DFT results

crystal  space group  theory  HSE06 maximum zone-center phonon frequency without the non-analytical term correction [cm-1]  HSE06 integrated intensity of the strongest infrared band [km/mol per formula unit]  volume-normalized sum of all IR mode intensities calculated with HSE06 [km/mol per Å³]  HSE06-calculated ratio of the strongest infrared line's strength to the summed strength of all lines [%]  experimental value
NiBa2TeO6  #225  hybrid DFT (HSE06)  733  2734  53.84  38  NiBa2TeO6 (R-3m): highest zone-centre phonon = 750.7 cm⁻¹ (powder, Raman at ambient conditions)